First-principles data

When Fe5Si3 (P63/mcm) is measured, the volume is 11.58 Å³/atom (diffraction). At the r2SCAN level, η-Fe$_5$Si$_3$ shows an average volume per atom of 11.4 Å^3/atom.
According to r2SCAN, tetragonal FeNi$_2$Ti$_3$ (P4/mmm) has a real part of the dielectric function at 633 nm of 5.9 and a dielectric loss factor ε″ at 633 nm wavelength of 16.